DFT results

| Formula | Symmetry | System | Theory | Remark | Result | expt. |
|---|---|---|---|---|---|---|
| ordered InGa0.5Al0.5O3 | P-6m2 | +1.6% axial strain in the [0001] direction | DFT-PBE | - | εs 12.3 | - |
| Lu6MnGe2 | P-62m | - | DFT-r2SCAN | - | largest site-resolved magnetic moment 3.41 μ_B; volume magnetization μ0M 0.01 T; magnitude of the spin polarisation of the Fermi-level density of states 65 %; E(lowest non-FM order) − E(FM) 11 meV per magnetic atom | - |
| In2AlP2As | I-4m2 | - | PET-OMAD-S (machine-learned potential) | - | C44 39.92 GPa; VRH Poisson's ratio 0.300; empirically predicted hardness HV 4.623 GPa; polycrystalline longitudinal sound velocity 4.906 km/s; transverse wave speed cT in a polycrystalline solid 2.622 km/s; Debye temperature (elastic) 300.4 K | - |
| Hf6PdSb | Fm-3m | - | DFT-r2SCAN | - | mean atomic volume 20.5 Å^3/atom | - |
| AlMoF6 | C2/m | - | r²SCAN+U | - | theoretical density 3.99 g/cm^3; formation energy with respect to competing phases 125 meV per atom | - |
| vanadium monoxide | Pm-3m | fixed NbO cell | DFT (LDA) | - | minimum optical phonon frequency ω_min at the Γ point (imaginary modes negative) -82.03 cm-1 | - |
| CsCdScSe3 | Cmcm | - | r²SCAN+rVV10 | - | magnetic moment per atom 0.00 μB/atom | - |
| Rb2MnAuF8 | C2/m | - | r²SCAN+U+rVV10 | - | theoretical density 4.86 g/cm^3; formation energy with respect to competing phases 40 meV per atom | - |
| Ti2TaMo2S2 | I4/mmm | - | DFT-r2SCAN | - | mean atomic volume 16.7 Å^3/atom | - |
| CuSe2Cl | P21/c | - | r²SCAN+rVV10 | - | highest hole effective mass in any crystal direction 14.85 m_0; separation ΔE between the top valence band and the next lower band at the hole band edge 0.07 eV; smallest vertical gap to the next band up among states near the conduction band edge 0.23 eV; minimum splitting between the top two valence bands near the VBM 0.00 eV; lightest in-plane hole effective mass 1.00 m_0; valence-band effective mass ratio of the heaviest to the lightest in-plane direction 1.4 | - |
| TlPbBrCl2 | Cmcm | - | r²SCAN+rVV10 | - | mean atomic volume 31.1 Å^3/atom | - |
| CoFe3O6 | P-1 | - | r²SCAN+U | - | formation energy -1.54 eV atom⁻¹ | - |
| Li3Ga2 | R-3m | - | linear response in r²SCAN | - | electron-phonon coupling constant λ 0.37 | - |
| ordered In0.5Al0.5P | P-4m2 | +1.6% axial strain along [110] at fixed cross-section | WC | - | calculated VBM–CBM gap 1.50 eV | In0.5Al0.5P (zincblende random alloy, F-43m): smallest direct gap 2.6 eV (film, low-temperature optical absorption) |
| CsHgF3 | Pm-3m | fixed CsCdF3 cell | optB88-vdW | - | calculated minimum direct band gap 3.026 eV | - |
| SrY2O4 | Pnma | - | DFT-HSE06 | without LO-TO splitting | highest optical phonon frequency at Γ 622 cm-1 | - |
| Cs5Hg6Sn5F29 | P2/m | - | DFT-r2SCAN | - | formation energy -2.50 eV atom⁻¹ | - |
| beryllium carbonate | P213 | - | DD-r²SCANH | - | calculated VBM–CBM gap 11.52 eV | - |
| CaThAs2 | R-3m | - | DFT-HSE06 | - | calculated smallest direct band-gap energy Eg,dir 1.26 eV; theoretical density 6.39 g/cm^3; formation energy with respect to competing phases -50 meV per atom | - |
| Pd(BF4)F3 | P3m1 | - | DFT-r2SCAN | - | calculated VBM–CBM gap 1.90 eV | - |
| Au3Al2GaTe6 | Cm | - | PET-MAD-S 1.6 (machine-learned potential) | - | Hill shear modulus 14.52 GPa; Young's modulus (Voigt–Reuss–Hill average) 39.62 GPa; maximum zone-centre vibrational frequency of the computational cell 330.7 cm-1; alloy formation enthalpy from the R3m parent compounds AuGaTe2 and AuAlTe2 -1.515 meV per atom; VRH Poisson's ratio 0.364; polycrystalline longitudinal sound velocity 3.194 km/s | - |
| sodium hexafluorophosphate | R-3 | - | DFT-HSE06 | - | calculated VBM–CBM gap 9.65 eV | - |
| Li2CrN2 | P42/nmc | - | DFT-r2SCAN | - | formation energy -0.61 eV atom⁻¹ | - |
| TiTaC2 | R-3m | (11-20) surface plane, 4.6 Å thick film | DFT-PBE | - | near-Fermi-level density of states (DOS, window half-width ≈ 0.2 eV) 0.516 states/eV per atom | - |